formula  space group  case  theory  cell volume per atom [Å3/atom]  lab value
rhombohedral In₅NAs₄  R3m  -  r2SCAN  26  -
rhombohedral PbGeTeSe  R3m  -  r2SCAN+rVV10  28  -
cubic ZnLaScCd  F4̄3m  -  PET-OMat-S (machine-learned potential)  25  -
Ba3Ni17Ga10  P-3m1  -  r2SCAN  15  -
4H-SnS2  P63mc  +4.5% biaxial strain in the (0001) plane  LDA  23  -
Na2Cu5Si4O14  P-1  -  r2SCAN+U  12  -
Be4MnSe5  I-4  -  r2SCAN  19  -
rhombohedral graphite (C)  R-3m  -1.6% biaxial strain in the (0001) plane  LDA  8  unstrained C (R-3m): volume 8.74 Å³/atom (diffraction)
tetragonal Cu₄Zn₅Al  P4/m  -  r2SCAN  13  -
KHf(CO3)(PO4)  P21  -  r2SCAN  15  -
hexagonal Co₃Ge₂Sb  P6/mmm  -  r2SCAN  14  -
triclinic Tl₂BiAuCl₆  P1  -  r2SCAN+rVV10  29  -
rhombohedral Pb₃CdSnS₅  R3m  -0.5% axial strain in the [0001] direction  HSE06  25  -
monoclinic Co₃RuSb₈  P2/m  -  r2SCAN  20  -
rhombohedral Y₂In₂GaN₅  R3̄m  (101̄0)-plane biaxial strain: -0.75%  CHGNet 0.3.0 (machine-learned potential)  13  -
tetragonal Ti₄CuNi  P4/mmm  4 GPa  r2SCAN+rVV10  14  -